First-principles data

## ScInTe2 [P-6m2], 2 + 2 superlattice
GGA-PBEsol results
DOS near E$_{F}$ (about ±0.4 eV): 0.386 states/eV per atom

## Cu$_{2}$Pd$_{8}$Sn [C2/m]
r²SCAN results
L* (CIELAB colour): 82
a* value: 1
b*: 4
chroma (C*$_{ab}$): 4

## MoSe$_{4}$Ti [Cm], 2D slab, 4 layers
rVV10 results
cleavage energy: 0.51 J/m^2

## Ba$_{3}$CaCu [Pm$\bar{3}$m]
r²SCAN results
formation energy from the elements: 0.06 eV atom⁻¹

## AlCsF$_{6}$Hg [P312], F$_{\mathrm{i}}^{×}$, 27-atom cell
DD-RSH-CAM results
remark: doubtful
theoretical maximum gap around the Fermi energy: 5.817 eV

## mercury hydroxyfluoride [P2$_{1}$2$_{1}$2$_{1}$]
r2SCAN+rVV10 results
net magnetic moment μ: 0.00 μB per atom

## Ba2Cd [I4/mmm]
GGA-PBEsol results
atomic volume: 43.6 Å^3/atom
observed: volume = 46.23 Å³/atom (diffraction)

## amorphous lanthanum hafnium silicon oxide (La$_{0.69}$Hf$_{0.18}$Si$_{0.13}$O$_{1.655}$)
r2SCAN+rVV10 results
remark: a learned potential made the glass
density: 6.44 g/cm^3